DFT results

r²SCAN+rVV10 gives SrSc$_2$Se$_4$ (Pnma) a C$_{44}$ of 44.2 GPa, a C$_{55}$ of 30.2 GPa and a C$_{66}$ of 34.1 GPa.
HSE06 predicts that ordered Li$_2$S$_{0.5}$Se$_{0.5}$ (P4/mmm) has a computed lowest direct bandgap of 4.019 eV.
HSE06 + SOC gives valence-band holes in CaTi(SO$_4$)$_3$ (R3c) (remark: The holes are so heavy that they may hop rather than move in bands, which the calculation assumes) a maximum S²σ/τ at 300 K of 6.8 ×10¹⁰ W/(m K² s), a maximum S²σ/τ at 600 K of 5.6 ×10¹⁰ W/(m K² s) and a maximum S²σ/τ at 900 K of 5.0 ×10¹⁰ W/(m K² s).
G0W0+BSE gives Y$_2$SeO$_6$ (I$\bar{4}$2m) an E$_B$ of the lowest-lying direct exciton of 1.668 eV and a RI at 589 nm (incl. excitons) of 1.882.
r2SCAN gives the Zr$_2$Ni/CdZnTe$_2$(110) interface an interfacial energy per unit area (γ$_{int}$) of 0.20 J/m².
PBEsol gives Ni$_6$SbTe$_2$(100) (I4mm) (3.8 Å film) a density of states within about 0.2 eV of the Fermi energy of 1.295 states/eV per atom.
Measurements on C18H10Cl2O2S2 (P-1) at ambient pressure find a volume of 11.20 Å³/atom (130 K, diffraction). PET-MAD-S 1.6+D3(BJ) (machine-learned potential) gives C$_{18}$H$_{10}$Cl$_2$O$_2$S$_2$ (P$\bar{1}$) (at 8 GPa) a volume of 8.6 Å3/atom.
r2SCAN predicts that Pb (Fm-3m) has an electronic DOS at the Fermi energy of 0.49 per eV per atom.
HSE06 gives ordered Sr$_{0.75}$Ca$_{0.25}$F$_2$ (I4/mmm) a computed smallest direct band-gap energy E$_g$,dir of 9.05 eV and a computed energy gap including spin-orbit interaction of 9.05 eV.
In the lab, AgIO3 (Pca21) shows a formation enthalpy of -171.1 kJ/mol (298 K). r²SCAN+rVV10, corrected for spin-orbit coupling gives AgIO3 (Pca21) a formation energy of -0.35 eV/atom.
HSE06 gives BaGaGe (P-6m2) a density of states within about 0.2 eV of the Fermi energy of 0.365 states/eV per atom and an average band velocity magnitude at E$_F$ of 6.896 10⁵ m/s.
r2SCAN predicts that Cs$_2$Ni$_3$S$_4$ (Fmmm) (at 600 K) has a phonon frequency at 50% of cumulative κ$_{lat}$ (grain size 100 nm) of 104 cm-1 and a phonon frequency at 90% of cumulative κ$_{lat}$ (grain size 100 nm) of 182 cm-1.
r²SCAN+rVV10 gives CuInCl4 (I-4) a volume of 25.1 Å3/atom.
r2SCAN gives a neutral Ga vacancy (site 3 of 5) in Ga7AlP8 (Pm) (32-atom cell) (remark: doubtful: the moment doesn't fit the electron count, so bands are partly filled on this k-mesh) a net μ$_{spin}$ per cell of 2.852 μ_B and a largest on-site spin moment of 0.377 μ_B.
r²SCAN + SOC gives InGaTe$_3$ (Cc) (remark: The undoped crystal's own electrons and holes change the coefficient by 10 μV/K or more up to 10¹⁸ per cm³ at 900 K, and the second set's often at heavier doping and lower temperature too. Those values hang on the gap, and on giving electrons and holes the same relaxation time. r2SCAN usually makes a gap too narrow. HSE06 gives these bands a gap of 1.18 eV) an undoped Seebeck coefficient at 600 K in the density-of-states scattering model of 272 μV/K and an undoped Seebeck coefficient at 900 K in the density-of-states scattering model of 121 μV/K.
r2SCAN gives TlZnF$_6$ (R$\bar{3}$) a closest Zn–F contact distance of 1.93 Å and a closest Tl–F contact distance of 2.15 Å.